Net moment: theory against experiment

UCoSn (P-62m): calculated: GGA-PBEsol 0.633 μB/atom; r²SCAN 0.713 μB/atom; DFT-LDA 0.618 μB/atom | measured: 0.4033 μB (saturation moment per atom)
USbTe (P4/nmm): calculated: DFT-LDA 0.829 μB/atom; r²SCAN 0.909 μB/atom; GGA-PBEsol 0.835 μB/atom | measured: 0.6433 μB (saturation moment per atom, 2 K, vibrating-sample magnetometry); 0.64 μB (saturation moment per atom, 5 K, spontaneous moment from easy-axis magnetisation)
Li2CoCl4 (Cmmm): calculated: PBE0 0.429 μB/atom; r²SCAN 0 μB/atom; GGA-PBEsol 0.429 μB/atom | measured: 0.34 μB (saturation moment per atom, powder, in a saturating field, 2.5 K, SQUID magnetisation at 70 kOe)
CoV2O6 (C2/m): calculated: GGA-PBE 0.333 μB/atom; DFT-LDA 0.334 μB/atom; r²SCAN 0.333 μB/atom | measured: 0.5 μB (saturation moment per atom, powder, in a saturating field, 2 K, SQUID-VSM)
Fe2MnAl (Fm-3m): calculated: r²SCAN 1.91 μB/atom | measured: 0.395 μB (saturation moment per atom, L2_1); 0.33 μB (saturation moment per atom, spontaneous magnetisation); 0.3425 μB (saturation moment per atom, 2 K, spontaneous magnetization); 0.295 μB (saturation moment per atom, spontaneous magnetisation)
NdFeSi (P4/nmm): calculated: GGA-PBE 1.112 μB/atom | measured: 0.467 μB (saturation moment per atom, PbFCl type)
AgVP2Se6 (C2): calculated: GGA-PBE 0.2 μB/atom; HSE 0.2 μB/atom; DFT-LDA 0.2 μB/atom | measured: 0.15 μB (saturation moment per atom, isothermal magnetization)
ilmenite-type NiMnO3 (R-3): calculated: GGA-PBEsol 0.2 μB/atom; HSE 0.2 μB/atom; r²SCAN 0.2 μB/atom | measured: 0.14 μB (saturation moment per atom, ilmenite, approximate, per formula unit); 0.152 μB (saturation moment per atom, 0 K); 0.088 μB (saturation moment per atom, 298 K, room temperature, not ground state)